monoclinic Ca₄H₅(NH)(NH₂) (Cm), site: Ca3
functional: r2SCAN+U ΔSCF, scaled to measurement
estimated lowest 4f→5d absorption energy of Ce³⁺: 1.98 eV

orthorhombic Rb₅Gd₂Sc₃O₁₀ (Cmcm)
functional: r2SCAN+U ΔSCF, scaled to measurement
estimated lowest 4f→5d absorption energy of Ce³⁺: 2.04 eV

orthorhombic SrAl₂SiO₃N₂ (P2₁2₁2₁)
functional: PBEsol ΔSCF, scaled to measurement
estimated lowest 4f→5d absorption energy of Ce³⁺: 3.98 eV

trigonal BaLuHO₂ (P3₂21)
functional: r2SCAN+U ΔSCF, scaled to measurement
estimated lowest 4f→5d absorption energy of Ce³⁺: 2.36 eV

BaSrSF2 (P3m1)
functional: r2SCAN+U ΔSCF, scaled to measurement
estimated lowest 4f→5d absorption energy of Ce³⁺: 3.33 eV

monoclinic K₃GdBr₆ (P2₁/c)
functional: PBEsol ΔSCF, scaled to measurement
estimated lowest 4f→5d absorption energy of Ce³⁺: 3.62 eV

Ba3Y2F12 (P4/mbm)
functional: PBEsol ΔSCF, scaled to measurement
estimated lowest 4f→5d absorption energy of Ce³⁺: 4.22 eV